Calculated properties

Compound  Symmetry  Theory  Result  measured
Ca$_{4}$Pt$_{3}$TiO$_{12}$  R$\bar{3}$  r²SCAN  shear modulus 52 GPa; Young's modulus 141 GPa  -
TlAcS$_{2}$  R$\bar{3}$m  r²SCAN+rVV10  shear modulus 21.1 GPa; Young's modulus 54.4 GPa; Poisson ratio 0.29; density 6.68 g/cm³; hydrostatic bulk modulus 42.3 GPa; universal anisotropy index 1.0  -
Ti$_{3}$AlC  Pm$\bar{3}$m  r²SCAN  shear modulus 109 GPa; Young's modulus 266 GPa  shear modulus 83.4 GPa (powder), Young's modulus 208.9 GPa (powder)
RhGa2Sn  Cmcm  r²SCAN  shear modulus 41.0 GPa; Young's modulus 110 GPa; Poisson ratio 0.34; density 8.54 g/cm³; hydrostatic bulk modulus 109 GPa; universal anisotropy index 1.2  -
bcc chromium  -  r²SCAN  shear modulus 122 GPa; Young's modulus 266 GPa; Poisson ratio 0.09; density 6.65 g/cm³; hydrostatic bulk modulus 108 GPa; universal anisotropy index 0.12  shear modulus 115.4 GPa, Young's modulus 290 GPa (bcc, 293 K), Poisson's ratio 0.21 (bcc), density 7.19 g/cm³ (bcc, 293 K), bulk modulus 160.1 GPa (293 K)
VCo  Pm-3m  r²SCAN  shear modulus 105 GPa; Young's modulus 271 GPa  -
Ta5Ge3  I4/mcm  r²SCAN  shear modulus 108 GPa; Young's modulus 277 GPa; Poisson ratio 0.28; density 14.2 g/cm³; hydrostatic bulk modulus 209 GPa; universal anisotropy index 0.21  -
Ca$_{2}$AuAs  Amm2  r²SCAN+rVV10  shear modulus 28.1 GPa; Young's modulus 72.5 GPa; Poisson ratio 0.29; density 6.00 g/cm³; hydrostatic bulk modulus 57.3 GPa; universal anisotropy index 1.1  -
Y2PbTe  I41/amd  r²SCAN+rVV10  shear modulus 36 GPa; Young's modulus 90 GPa  -
Cu$_{6}$Zn$_{2}$Ga  C2/m  r²SCAN  shear modulus 38.8 GPa; Young's modulus 107 GPa; Poisson ratio 0.37; density 8.77 g/cm³; hydrostatic bulk modulus 141 GPa; universal anisotropy index 6.6  -
Bi$_{2}$ZnFe$_{2}$O$_{8}$(OH)$_{2}$  P2$_{1}$/c  r²SCAN+U  shear modulus 31 GPa; Young's modulus 81 GPa  -
Ag$_{3}$Ge$_{5}$P$_{6}$  I$\bar{4}$3m  r²SCAN+rVV10  shear modulus 42 GPa; Young's modulus 106 GPa  -
ZrFeCo$_{4}$  F$\bar{4}$3m  r²SCAN  shear modulus 72.3 GPa; Young's modulus 192 GPa; Poisson ratio 0.33; density 8.32 g/cm³; hydrostatic bulk modulus 183 GPa; universal anisotropy index 1.1  -
Ca2CoIr3Ge4  P-4m2  r²SCAN  shear modulus 39.2 GPa; Young's modulus 107 GPa; Poisson ratio 0.36; density 9.50 g/cm³; hydrostatic bulk modulus 130 GPa; universal anisotropy index 0.27  -
PuOsB4  Cmmm  r²SCAN  shear modulus 202 GPa; Young's modulus 475 GPa; Poisson ratio 0.18; density 12.8 g/cm³; hydrostatic bulk modulus 244 GPa; universal anisotropy index 0.06  -
Ba$_{2}$BiAlTe$_{5}$  Pnma  r²SCAN  shear modulus 13 GPa; Young's modulus 34 GPa  -
BaSr$_{2}$Ca  Pmm2  r²SCAN  shear modulus 5.1 GPa; Young's modulus 13.4 GPa; Poisson ratio 0.31; density 2.65 g/cm³; hydrostatic bulk modulus 11.6 GPa; universal anisotropy index 9.1  -
molybdenum(III) oxide (Mo$_{2}$O$_{3}$)  R$\bar{3}$c  r²SCAN  shear modulus 169 GPa; Young's modulus 426 GPa  -
K$_{8}$Ba$_{7}$Nb$_{8}$PoS$_{32}$  P1  r²SCAN  shear modulus 11 GPa; Young's modulus 29 GPa  -
Ti$_{4}$C$_{2}$ON  R$\bar{3}$m  r²SCAN  shear modulus 170 GPa; Young's modulus 419 GPa; Poisson ratio 0.23; density 5.15 g/cm³; hydrostatic bulk modulus 257 GPa; universal anisotropy index 0.02  -
HfZr$_{2}$Al  P4/mmm  r²SCAN  shear modulus 62.0 GPa; Young's modulus 156 GPa; Poisson ratio 0.25; density 7.78 g/cm³; hydrostatic bulk modulus 106 GPa; universal anisotropy index 0.63  -
CaMn$_{2}$O$_{2}$(PO$_{4}$)$_{2}$  Fddd  r²SCAN+U  shear modulus 88.5 GPa; Young's modulus 220 GPa; Poisson ratio 0.24; density 3.91 g/cm³; hydrostatic bulk modulus 140 GPa; universal anisotropy index 0.26  -
Mn$_{3}$SnGe$_{2}$  P6/mmm  r²SCAN  shear modulus 54 GPa  -
In2CrSbO8  Cmmm  r²SCAN+U  shear modulus 85.1 GPa; Young's modulus 223 GPa; Poisson ratio 0.31; density 6.30 g/cm³; hydrostatic bulk modulus 192 GPa; universal anisotropy index 2.0  -
ScIr2Si2  I4/mmm  r²SCAN  shear modulus 102 GPa; Young's modulus 261 GPa  -
Ga$_{4}$BiAs$_{3}$  Amm2  r²SCAN+rVV10  shear modulus 39.0 GPa; Young's modulus 97.3 GPa; Poisson ratio 0.25; density 6.01 g/cm³; hydrostatic bulk modulus 63.8 GPa; universal anisotropy index 0.43  -
Sr$_{4}$Au$_{2}$N  I4/mmm  r²SCAN  shear modulus 18.6 GPa; Young's modulus 48.2 GPa; Poisson ratio 0.30; density 6.11 g/cm³; hydrostatic bulk modulus 39.9 GPa; universal anisotropy index 0.44  -
MgTi$_{4}$N$_{5}$  I4/m  r²SCAN  shear modulus 204 GPa; Young's modulus 490 GPa  -
LaCoRu  Imma  r²SCAN  shear modulus 32.4 GPa; Young's modulus 87.7 GPa; Poisson ratio 0.35; density 9.06 g/cm³; hydrostatic bulk modulus 94.8 GPa; universal anisotropy index 0.33  -
Sr$_{5}$V$_{3}$O$_{13}$  P6$_{3}$/m  r²SCAN  shear modulus 32 GPa; Young's modulus 84 GPa  -
TaSi  Immm  r²SCAN  shear modulus 113 GPa; Young's modulus 283 GPa; Poisson ratio 0.25; density 10.6 g/cm³; hydrostatic bulk modulus 182 GPa; universal anisotropy index 0.68  -
Sr$_{3}$In$_{4}$Pb  Cmcm  r²SCAN  shear modulus 24.6 GPa; Young's modulus 60.4 GPa; Poisson ratio 0.23; density 6.10 g/cm³; hydrostatic bulk modulus 36.6 GPa; universal anisotropy index 0.05  -